Simulation summary

According to r²SCAN+D3(BJ)-ATM, NaPtPO4 (I4/mcm) has a static k value of 6.5.
At the r²SCAN level, Na3VOS3 (#36) shows a static k value of 8.2.
According to r²SCAN and HSE06, LaAlIrO6 (P-31c) has a static k value of 20.1.
According to r²SCAN and r²SCAN+rVV10, α-V2O5 (Pmmn) has a static k value of 18.1. As measured, it has a static permittivity of 13.84.
According to r²SCAN, rock-salt ScN (#225) has a static k value of 49.9. When ScN (Fm-3m) is measured, the static permittivity is 29.5 (film, spectroscopic ellipsometry).
At the GGA-PBEsol level, the cesium rubidium magnesium antimonide CsRbMg2Sb2 (#99) (remark: doubtful) shows a static k value of 12.6.
According to r²SCAN and HSE06, the magnesium manganese scandium sulfide Mg2MnSc2S6 (#12) has a static k value of 18.0.
At the r²SCAN level, wurtz-kesterite Cu2ZnSiS4 shows a static k value of 8.8.
According to r²SCAN and r²SCAN+rVV10, Sb2Te2Se (#160) has a static k value of 198.0.
According to GGA-PBEsol, AgZn2AlTe4 (I-42m) (remark: doubtful) has a static k value of 11.5.
According to r²SCAN, InGaAlAs3 (Cc) (on the lattice of InGaAlP3) has a static k value of 11.4.
According to r²SCAN, Ca4OCl6 (#186) has a static k value of 9.8.
According to r²SCANh, gray Se has a static k value of 7.1. As measured, Se (P3221) has a static permittivity of 8.5 (hexagonal (grey, metallic), at 3.3 cm wavelength).
According to PBEsol+D4, ceria (CeO2) (+1.5% shear strain between [001] and [110]) has a static k value of 27.8. In the lab, unstrained CeO2 (Fm-3m) shows a static permittivity of 23 (microwave dielectric resonator).
According to GGA-PBEsol, Bi2In2S5O (#1) has a static k value of 39.1.
At the r²SCAN+D3(BJ) level, LuGaAl2O6 (R3m) shows a static k value of 14.8.
According to r²SCAN, Be2Al2Si2P5N (#1) has a static k value of 11.4.
At the r²SCAN level, Ca3C3Se (P-6m2) shows a static k value of 15.6.
At the r²SCAN+U and HSE06 level, K2Ni(H2P2O7)2·2H2O (#2) shows a static k value of 5.4.
According to r²SCAN, 2H-ScCuO2 (-2% uniaxial strain along [0001]) has a static k value of 12.4.
According to r²SCAN, CaCO3 (#150) has a static k value of 8.5. Measurements on CaCO3 (calcite, R-3c) find a static permittivity of 8 (typical rounded value, at MHz to GHz).
According to r²SCAN, K3B6O10Br (#160) has a static k value of 5.1.
According to r²SCAN, Li3SbS3 (#33) has a static k value of 11.5.
According to r²SCAN and r²SCAN+rVV10, MgSb2F12 (#5) has a static k value of 4.4.